Calculated properties

PF5(110) (I4/m, #87), F-terminated, with F and PF beneath by r²SCAN+rVV10 -> calculated gap at face 7.37 eV
Ag2MgGeO4 (I-4), Mg on Ge's site by hybrid DFT (HSE06) (remark: further charges may be stable) -> transition level above valence band (0/-1) 0.91 eV, transition level below conduction band (0/-1) 1.07 eV, transition level above valence band (-1/-2) 1.58 eV, transition level below conduction band (-1/-2) 0.40 eV
V4SnC2As (P-6m2, #187) by DFT (r2SCAN) -> field gradient Vzz (Sn) -27.5 ×10²¹ V/m², field gradient's asymmetry (Sn) 0.00, field gradient Vzz (C) 0.27 ×10²¹ V/m², field gradient's asymmetry (C) 0.00, field gradient Vzz (As) -10.3 ×10²¹ V/m², field gradient's asymmetry (As) 0.00
Sc3MgZr2 (P4/mmm) by DFT (r2SCAN) -> colour CIELAB (L*) 79, colour CIELAB (a*) 0.00, colour CIELAB (b*) 4, colour CIELAB (C*) 4
SrPd2GeP (I4mm, #107) by DFT (r2SCAN) -> formation energy -0.82 eV per atom
PbCN2 (Pnma), electrons by r²SCAN with spin–orbit coupling -> Seebeck coefficient at 600 K (doping 1e+18 per cm³) -584 μV/K, Seebeck coefficient at 600 K (doping 1e+19 per cm³) -386 μV/K, Seebeck coefficient at 600 K (doping 1e+20 per cm³) -197 μV/K, Seebeck coefficient at 600 K (doping 1e+21 per cm³) -55 μV/K
Na2TeO4 (P21/c, #14) by DFT (r2SCAN) -> energy above hull 0.0 meV/atom, cohesive energy 3.81 eV/atom, density 4.28 g/cm³, formation energy with spin-orbit coupling -1.545 eV/atom [experiment: Na2TeO4 (orthorhombic, Pbcn): density 4.28 g/cm³ (measured density); Na2TeO4 (phase not stated): formation enthalpy -1270.7 kJ/mol (298 K)]
Ir2Rh(0001) (P-3m1, #164), 13.2 Å film by vdW-DF -> density of states within about 0.2 eV of the Fermi level 1.413 states/eV per atom
Sr2HfNbO6 (P4/mmm) by DFT (r2SCAN) -> mean spins with what they induce (Nb) 0.62 μB
hexagonal MoC(10-11) on a tetragonal BaSe3(101) substrate by r²SCAN+rVV10 -> shortest distance across 2.47 Å, interface dipole -0.24 eV
Sc2S3 (R-3, #148) by DFT-PBEsol -> formation energy -1.97 eV per atom [experiment: Sc2S3 (Fddd): formation enthalpy -1171.5 kJ/mol (298 K)]
Cu12Sb4S13 (I-43m, #217) by r²SCAN+rVV10 -> formation energy -0.31 eV per atom [experiment: formation enthalpy -929.8 kJ/mol (powder, 298 K, EMF with a Cu+ solid electrolyte)]
Hf2S3 (R-3, #148) by DFT (r2SCAN) -> volume 20.3 Å³ per atom
Zr3AlC (Cmcm) by DFT (r2SCAN) -> plasma energy 3.8 eV, root mean square Fermi speed 0.39 ×10⁶ m/s, states of both spins at Fermi level 0.64 per eV per atom, electron phonon coupling lambda 0.41, transport electron phonon coupling 0.50, phonon energy below which half of the transport coupling lies 20 meV
BeP2 (C2/c) by DFT (r2SCAN) -> strongest infrared line 618 cm-1, strongest infrared line's intensity 69.7 km/mol, total infrared intensity 267 km/mol, highest polar longitudinal frequency 663 cm-1
V2Te2O9 (P21/c, #14), native vanadium interstitial by r²SCAN with HSE06 band edges (remark: further charges may be stable) -> zero phonon line (electron capture at charge +5) 1.74 eV, relaxation energy (electron capture at charge +5) 0.56 eV, mean phonon energy (electron capture at charge +5) 53 meV, lower bound on the Huang Rhys factor (electron capture at charge +5) 10.5, classical barrier to nonradiative capture (electron capture at charge +5) 0.63 eV, emission peak if radiative (electron capture at charge +5) 1.18 eV